First-principles data

SevenNet-0 (machine-learned potential) gives BaBSe3 (space group P1) a V/N of 29.8 Å³/atom.
LDA gives α-TiO (space group C2/m) (compare: structure) a LDA equilibrium volume of 10.15 Å³/atom, an energy of formation ΔEf (DFT-LDA) of -2.915 eV atom⁻¹ and a largest magnetic moment on any atom from DFT-LDA of 0.00 Bohr magnetons. When it is measured, the volume is 10.80 Å³/atom (diffraction) and the formation enthalpy is -542.6 kJ/mol, or -2.812 eV/atom (298 K, Kubaschewski thermochemical tables).
r2SCAN+U shifted to the HSE06 gap gives BiTiWO6 (space group C2) a n(589 nm) at 18° from the a axis of 2.37, a refractive index along the b axis at 589 nm of 2.47 and an index of refraction at 589 nm for light polarized 19° from the c-axis of 2.50.
AM05 gives Rb2TeO3 (space group P321) (with the lattice vectors of Cs2TeO3) a calculated energy gap of 3.61 eV.
r2SCAN shifted to the HSE06 gap predicts that DyCu3S3 (space group R-3) (remark: 4f levels left out) has a calculated offset of the absorption onset above the band gap of 0.50 eV, an absorption threshold for vertical transitions at α = 10 μm⁻¹ of 2.94 eV, an optical absorption coefficient for vertical transitions at a wavelength of 589 nm of 0.00 per μm and an ideal solar conversion efficiency of a 0.5 micron thick PV cell without phonon-assisted absorption of 8.2 %.
PBEsol gives Ta2Pd (space group Fmmm) an incompressibility of 219 GPa.
r2SCAN+rVV10 predicts that Ca(111) grown on YNi2(111) has a closest atomic contact across the interface of 2.81 angstrom.
PBEsol predicts that BaAu2In (space group R-3m) has a bulk resistivity at room temperature of 26.5 uOhm cm.
PBEsol predicts that InAu3O6 (space group P-1) (remark: doubtful: it relaxed to a cell whose proportions differ from the given one's by over 8%) has a V/N of 13.5 Å³/atom.
HSE06 predicts that ZrCu4Zn (space group F-43m) (remark: without LO-TO splitting) has an ω_max(Γ) of 328 1/cm.
r²SCAN predicts that the 119Sn Mössbauer spectrum of Ca3Ni4Sn2 (space group C2/m) has an isomer shift (IS) at the Sn site relative to CaSnO3 or SnO2 of 1.63 mm/s, a quadrupolar splitting for Sn of -1.43 mm/s, a principal component of the electric field gradient at the tin site of 17.0 ×10²¹ V/m² and an EFG asymmetry parameter η at the Sn site of 0.24.
r2SCAN+SOC gives a Te substitutional on Se in Sc4Sb3Se (space group Pmm2) (1 of 4 replaced) an electronic DOS in a window of about ±0.4 eV centered on the Fermi energy of 0.377 states/eV per atom.